First-principles data

formula  symmetry  case  lab value  method  result
NbTaTi$_2$C$_4$  P4/mmm  -  -  MACE-MPA-0 (machine-learned potential)  VRH shear modulus G 210.3 GPa; VRH Young's modulus 514.0 GPa; elastic stiffness c11 577.8 GPa; elastic stiffness c12 215.3 GPa; elastic stiffness c13 131.1 GPa; elastic stiffness c33 661.0 GPa
scheelite WSrO$_4$  I4$_1$/a  -  -  PET-OMAD-S (machine-learned potential)  VRH shear modulus G 30.27 GPa; VRH Young's modulus 79.33 GPa; elastic stiffness c11 117.0 GPa; elastic stiffness c12 64.12 GPa; elastic stiffness c13 42.90 GPa; elastic stiffness c33 100.8 GPa
Al$_2$WTi$_3$C$_2$  P3m1  -  -  PET-MAD-S 1.6 (machine-learned potential)  VRH shear modulus G 116.7 GPa; VRH Young's modulus 277.0 GPa; elastic stiffness c11 291.6 GPa; elastic stiffness c12 58.56 GPa; elastic stiffness c13 87.20 GPa; elastic stiffness c33 280.0 GPa
cubic CdF$_2$  -  at p = 2.5 GPa  CdF2 (Fm-3m) at ambient pressure: shear modulus 33 GPa, C11 182.7 GPa; CdF2 (cubic, Fm-3m) at ambient pressure: C44 21.8 GPa; CdF2 (fluorite, Fm-3m) at ambient pressure: C12 66.74 GPa (single crystal, 300 K, ultrasonic), Poisson's ratio 0.358 (295 K, Hill average of single-crystal constants, ultrasonic pulse)  PET-OMAD-S (machine-learned potential)  VRH shear modulus G 29.61 GPa; VRH Young's modulus 81.97 GPa; elastic stiffness c11 187.2 GPa; elastic stiffness c12 83.15 GPa; elastic stiffness c44 19.93 GPa; Poisson's ratio ν$_H$ in the Hill approximation 0.384
rocksalt AgCl  -  -  shear modulus 8.1 GPa (rock salt, 300 K, Hill average of single-crystal constants, ultrasonic pulse), Young's modulus 20 GPa, C11 60.1 GPa (NaCl type, single crystal, 298 K), C12 36.2 GPa (single crystal, 293 K, ultrasonic), C44 6.24 GPa (NaCl type, single crystal, 300 K, adiabatic)  DFT-PBEsol  VRH shear modulus G 7.81 GPa; VRH Young's modulus 22.42 GPa; elastic stiffness c11 78.08 GPa; elastic stiffness c12 46.77 GPa; elastic stiffness c44 4.71 GPa
GaBP$_2$  R3m  under biaxial strain of +2% in the (0001) plane  -  PBE+D3(BJ)  VRH shear modulus G 75.83 GPa; VRH Young's modulus 179.1 GPa; elastic stiffness c11 180.6 GPa; elastic stiffness c12 35.94 GPa; elastic stiffness c13 39.78 GPa
cubic ZnSe  -  at p = 3 GPa  ZnSe (F-43m) at ambient pressure: shear modulus 29.1 GPa, Young's modulus 70.3 GPa, C11 81 GPa (298 K), Poisson's ratio 0.28 (polycrystal, CVD); ZnSe (cubic, F-43m) at ambient pressure: C12 48.81 GPa (single crystal, 298 K), C44 44.05 GPa (single crystal, 298 K)  PET-OMAD-S (machine-learned potential)  VRH shear modulus G 27.74 GPa; VRH Young's modulus 74.15 GPa; elastic stiffness c11 97.50 GPa; elastic stiffness c12 64.50 GPa; elastic stiffness c44 39.29 GPa; Poisson's ratio ν$_H$ in the Hill approximation 0.336
defect chalcopyrite Al$_2$ZnTe$_4$  -  -  -  DFT-PBEsol  VRH shear modulus G 20.92 GPa; VRH Young's modulus 52.20 GPa; elastic stiffness c11 51.91 GPa; elastic stiffness c12 24.20 GPa; elastic stiffness c13 26.33 GPa; elastic stiffness c33 52.49 GPa
LiKS  P4/nmm  -  -  PET-OMAD-S (machine-learned potential)  VRH shear modulus G 18.11 GPa; VRH Young's modulus 44.96 GPa; elastic stiffness c11 55.12 GPa; elastic stiffness c12 14.15 GPa; elastic stiffness c13 19.63 GPa; elastic stiffness c33 44.39 GPa
Fe5Rh4Co  P4/m  -  -  MACE-MPA-0 (machine-learned potential)  VRH shear modulus G 71.40 GPa; VRH Young's modulus 191.7 GPa; elastic stiffness c11 304.3 GPa; elastic stiffness c12 130.5 GPa; elastic stiffness c13 177.2 GPa; elastic stiffness c33 249.5 GPa
ordered Sc$_{0.75}$In$_{0.25}$N  Pm$\bar{3}$m  -  -  PET-OMAD-S (machine-learned potential)  VRH shear modulus G 136.8 GPa; VRH Young's modulus 333.6 GPa; highest Gamma-point phonon wavenumber of the calculated cell 540.4 1/cm; formation energy referenced to the Fm$\bar{3}$m phases of ScN and InN 66.62 meV atom⁻¹; Poisson's ratio ν$_H$ in the Hill approximation 0.219; longitudinal sound velocity v$_l$ (polycrystalline) 8.314 km s⁻¹
zincblende CdS  F$\bar{4}$3m  -  CdS (hexagonal, P63mc): shear modulus 15 GPa (293 K, polycrystal average from single-crystal data), Young's modulus 42 GPa (polycrystal, 293 K)  DFT-PBEsol  VRH shear modulus G 17.35 GPa; VRH Young's modulus 47.59 GPa; elastic stiffness c11 74.38 GPa; elastic stiffness c12 55.58 GPa; elastic stiffness c44 26.11 GPa; highest Gamma-point phonon wavenumber of the calculated cell 285.6 1/cm
B4PN3  P-43m  -  -  PET-OMat-S (machine-learned potential)  VRH shear modulus G 249.7 GPa; VRH Young's modulus 577.9 GPa; highest Gamma-point phonon wavenumber of the calculated cell 1123 1/cm; formation energy referenced to the F$\bar{4}$3m phases of BP and BN 472.1 meV atom⁻¹; Poisson's ratio ν$_H$ in the Hill approximation 0.157; estimated Vickers hardness (empirical correlation) 37.71 GPa
NbTiN$_2$  P$\bar{6}$m2  -  -  PET-OMat-S (machine-learned potential)  VRH shear modulus G 186.6 GPa; VRH Young's modulus 458.2 GPa; elastic stiffness c11 529.1 GPa; elastic stiffness c12 151.5 GPa; elastic stiffness c13 121.0 GPa; elastic stiffness c33 695.4 GPa
ZrHfSi$_2$O$_8$  I$\bar{4}$m2  -  -  DFT-PBEsol  VRH shear modulus G 106.3 GPa; VRH Young's modulus 276.0 GPa; highest Gamma-point phonon wavenumber of the calculated cell 1008 1/cm; formation energy referenced to the I41/amd phases of HfSiO$_4$ and ZrSiO$_4$ 0.502 meV atom⁻¹; Poisson's ratio ν$_H$ in the Hill approximation 0.298; longitudinal sound velocity v$_l$ (polycrystalline) 7.974 km s⁻¹
TaSbS8  P422  -  -  PET-OMat-S (machine-learned potential)  VRH shear modulus G 29.72 GPa; VRH Young's modulus 73.36 GPa; elastic stiffness c11 108.2 GPa; elastic stiffness c12 34.33 GPa; elastic stiffness c13 8.52 GPa; elastic stiffness c33 98.76 GPa